| compound | symmetry | system | measured | functional | remark | cell volume per atom [A^3/atom] |
|---|---|---|---|---|---|---|
| orthorhombic chromium diarsenide | Pnnm | - | - | SevenNet-0 (machine-learned potential) | not the ground state; doubtful: it relaxed to a cell whose proportions differ from the given one's by over 8% | 16.9 |
| cubic TlPuO₃ (thallium plutonium oxide) | Fd3̄m | - | - | DFT (r2SCAN) | - | 17.8 |
| Zn2V2O7 | C2/c | - | Zn2V2O7 (C2/m): volume 12.71 Å³/atom (diffraction) | PBE+U | - | 14.1 |
| TaWFe2Co8 | P-4m2 | - | - | DFT-PBEsol | - | 11.4 |
| rhombohedral Hf₂GaN (hafnium gallium nitride) | R3̄m | - | - | DFT (r2SCAN) | - | 15.4 |
| K2NaBi | P63/mmc | -2% biaxial strain in the (0001) plane | - | r2SCAN-L | - | 38.3 |
| CuGaSiSe4 | Aem2 | - | - | PET-OMat-S (machine-learned potential) | - | 24.1 |
| triclinic PdMoO₄ (palladium molybdenum oxide) | P1̄ | - | - | r2SCAN+U | - | 12.6 |